Simulation summary

At the HISS level, the neutral point defect Bi_Li in LiRuBi2O6 (No. 14) (40-atom cell) (remark: not the ground state) shows a calculated width of the largest electronic gap close to E_F of 1.411 eV, a calculated gap between the highest occupied and lowest unoccupied levels of 1.411 eV, a M_tot per cell of 10 Bohr magnetons and a largest local spin magnetic moment μ_spin of 1.869 Bohr magnetons.
In the lab, YTiO3 (Pnma) shows a band gap of 1.0 eV (perovskite, Mott insulator). According to r2SCAN0, perovskite YTiO3 (Pnma) (remark: doubtful) has a calculated width of the largest electronic gap close to E_F of 3.369 eV.
In the lab, undoped Bi2Se2Te (alloy, R-3m) shows a band gap of 0.25 eV (ARPES at 10-80 K). According to rVV10, the point defect P_Se in skippenite (Bi2Se2Te) (No. 166) (1 in 14) has a calculated width of the largest electronic gap close to E_F of 0.429 eV and a calculated gap between the highest occupied and lowest unoccupied levels of 0.000 eV.
According to DD-r2SCANH, the point defect Sc_Sr in tetragonal SrMoO4 (1 in 4) has a calculated width of the largest electronic gap close to E_F of 3.213 eV, a calculated gap between the highest occupied and lowest unoccupied levels of 1.795 eV, a M_tot per cell of 1 Bohr magnetons and a largest local spin magnetic moment μ_spin of 0.506 Bohr magnetons.
In experiments on undoped LaPO4 (P21/c), the optical gap is 8.0 eV (host exciton creation energy near 10 K). According to DFT-PBEsol, the neutral point defect V_O (site 3 of 4) in monoclinic LaPO4 (24-atom cell) has a calculated width of the largest electronic gap close to E_F of 3.249 eV and a calculated gap between the highest occupied and lowest unoccupied levels of 3.249 eV.
At the DFT-HSE06 level, Au substituting for Zn (site 3 of 3) in Ag2CdZn3Ga2S8 (P1) (1 in 6) (remark: doubtful: the cells may be in different spin or electronic states, so their differences needn't come from the stated change) shows a calculated width of the largest electronic gap close to E_F of 1.991 eV and a calculated gap between the highest occupied and lowest unoccupied levels of 0.000 eV.
At the DD-RSH-CAM level, the point defect Ge_C in PtZnC4N4 (No. 132) (1 in 16) shows a calculated width of the largest electronic gap close to E_F of 5.870 eV and a calculated gap between the highest occupied and lowest unoccupied levels of 5.870 eV.
According to HSEsol, the point defect Ca_Mg (site 1 of 5) in Mg5Zn3O8 (No. 156) (1 in 15) has a calculated width of the largest electronic gap close to E_F of 3.333 eV and a calculated gap between the highest occupied and lowest unoccupied levels of 3.333 eV.
According to DD-RSH-CAM, the neutral point defect Sb_Al (site 1 of 2) in In2GaAl3Sb6 (No. 25) (48-atom cell) has a calculated width of the largest electronic gap close to E_F of 0.596 eV and a calculated gap between the highest occupied and lowest unoccupied levels of 0.596 eV.
When undoped Mg2SiO4 (forsterite, Pnma) is measured, the band gap is 8.7 eV (300 K, normal-incidence specular reflectance). At the DFT-HSE06 level, the point defect Mn_Mg in spinel Mg2SiO4 (1 in 16) shows a calculated width of the largest electronic gap close to E_F of 4.626 eV, a calculated gap between the highest occupied and lowest unoccupied levels of 4.626 eV, a M_tot per cell of 5 Bohr magnetons and a largest local spin magnetic moment μ_spin of 4.367 Bohr magnetons.
According to HSE06+D3(BJ), the neutral point defect Br_Li in Li2PdBr6 (No. 162) (27-atom cell) has a calculated width of the largest electronic gap close to E_F of 0.846 eV and a calculated gap between the highest occupied and lowest unoccupied levels of 0.000 eV.
At the sX-LDA level, the point defect Ge_Si (site 1 of 3) in Co2MoSi3 (No. 160) (1 in 12) shows a calculated width of the largest electronic gap close to E_F of 0.317 eV and a calculated gap between the highest occupied and lowest unoccupied levels of 0.317 eV.
According to DFT-HSE06, the point defect Hf_In (site 2 of 4) in In4AlAs3Sb2 (No. 1) (1 in 12) (remark: doubtful: the moment doesn't fit the electron count, so bands are partly filled on this k-mesh) has a calculated width of the largest electronic gap close to E_F of 0.660 eV, a calculated gap between the highest occupied and lowest unoccupied levels of 0.000 eV, a M_tot per cell of 0.500 Bohr magnetons and a largest local spin magnetic moment μ_spin of 0.194 Bohr magnetons.
According to DFT (LDA), Sn3Pt2S10 (No. 12) has a calculated width of the largest electronic gap close to E_F of 1.257 eV and a calculated gap between the highest occupied and lowest unoccupied levels of 1.257 eV.
According to DFT-r2SCAN, the neutral point defect V_Br (next to 1 Br) in Cs2AuBr7 (No. 139) (30-atom cell) has a calculated width of the largest electronic gap close to E_F of 1.010 eV and a calculated gap between the highest occupied and lowest unoccupied levels of 0.000 eV.
At the DFT-HSE06 level, In8P5As2Sb (No. 38) shows a calculated width of the largest electronic gap close to E_F of 0.710 eV and a calculated gap between the highest occupied and lowest unoccupied levels of 0.710 eV.
At the DFT-HSE06 level, Cu substituting for Mg (next to 1 S and 3 Se) in MgCdSSe (Cm) (1 in 8) shows a calculated width of the largest electronic gap close to E_F of 1.462 eV, a calculated gap between the highest occupied and lowest unoccupied levels of 0.000 eV and a largest local spin magnetic moment μ_spin of 0.338 Bohr magnetons.